Computed values

According to PET-OMat-S (machine-learned potential), CuPt-ordered In2PAs in R3m (remark: without LO-TO splitting) has a top zone-centre optical mode of 288 cm-1.
According to DFT-r2SCAN, Co1 N1 O1 Zn1 in P4/nmm (300 K) has a lattice thermal conductivity κL of 19 W m⁻¹ K⁻¹, an isotopically pure lattice thermal conductivity of 20 W m⁻¹ K⁻¹, a lattice thermal conductivity at a grain size of 100 nm of 10 W m⁻¹ K⁻¹, a phononic thermal diffusivity of 7.0 mm²/s, a constant-volume volumetric heat capacity ρc_v of 2.78 MJ/(m³ K) and a specific-heat-weighted anharmonic phonon linewidth in percent of frequency of 2.1.
According to r2SCAN+U shifted to the HSE06 gap, O13 P3 W2 in P21/c has a real part of the refractive index for E ∥ c at 589 nm of 1.78, a refractive index nb at 589 nm of 1.83 and a RI (589 nm, ⊥ bc plane) of 1.87.
At the r2SCAN with HSE06's shift level, melt-quenched amorphous Sb53Se30S11Te6 (remark: a learned potential made the glass) shows a refractive index at a wavelength of 1550 nm of 4.292.
At the HSE06+SOC level, mobile holes (h⁺) in gallium monosulfide in P-6m2 shows a peak relaxation-time-normalized power factor at 300 K of 7.7 ×10¹⁰ W/(m K² s) and a peak relaxation-time-normalized power factor at 600 K of 17 ×10¹⁰ W/(m K² s).
According to r2SCAN+U, Cr1 Ir1 La1 O6 in P-31c (600 K) has a frequency at which the normalised accumulated lattice thermal conductivity for 100 nm crystallites reaches 50% of 69 cm-1 and a frequency at which the normalised accumulated lattice thermal conductivity for 100 nm crystallites reaches 90% of 281 cm-1.
According to r2SCAN+rVV10, melt-quenched amorphous Ge42As17Sb10Te31 (remark: a learned potential made the glass; this method failed its lab check; its conductivities tend to be low) has a κAF at 300 K of 0.171 W m⁻¹ K⁻¹ and a thermal diffusivity κ/(ρc) at 300 K of 0.124 mm²/s.
According to r2SCAN+D3(BJ), C18H16S2 in P21/c has a unit cell dimension a of 12.09 Å, a lattice parameter c of 7.756 Å, a crystallographic density Dx of 1.402 g/cm^3, a mean nearest-neighbour (NN) spacing of 1.191 Å, a conventional-cell β of 108.2 ° and a d_min(H–first shell) of 1.082 Å.
At the DFT-r2SCAN level, AlB2-type MgB2 in P6/mmm shows a phonon energy at which the cumulative resistivity at 77 K reaches 50% of its total of 33 meV.
According to EV93, Fe2 Pt1 (001) in I41/amd (22.6 Å slab) has a work function of 4.18 eV.
According to DFT-r2SCAN, SrRuO3 in C2/m (at 300 K) has a lattice thermal conductivity κL of 11 W m⁻¹ K⁻¹, an isotopically pure lattice thermal conductivity of 11 W m⁻¹ K⁻¹, a lattice thermal conductivity at a grain size of 100 nm of 6.9 W m⁻¹ K⁻¹, a phononic thermal diffusivity of 4.2 mm²/s, a constant-volume volumetric heat capacity ρc_v of 2.50 MJ/(m³ K) and a specific-heat-weighted anharmonic phonon linewidth in percent of frequency of 1.3. As measured, SrRuO3 (perovskite, Pnma) has a thermal conductivity of 5.97 W/(m K).
At the r2SCAN+rVV10 level, C4H5BrN2S in Pca21 shows an average volume per atom of 12.7 Å3/atom. Experimentally, it has a volume of 13.18 Å³/atom (293 K, diffraction).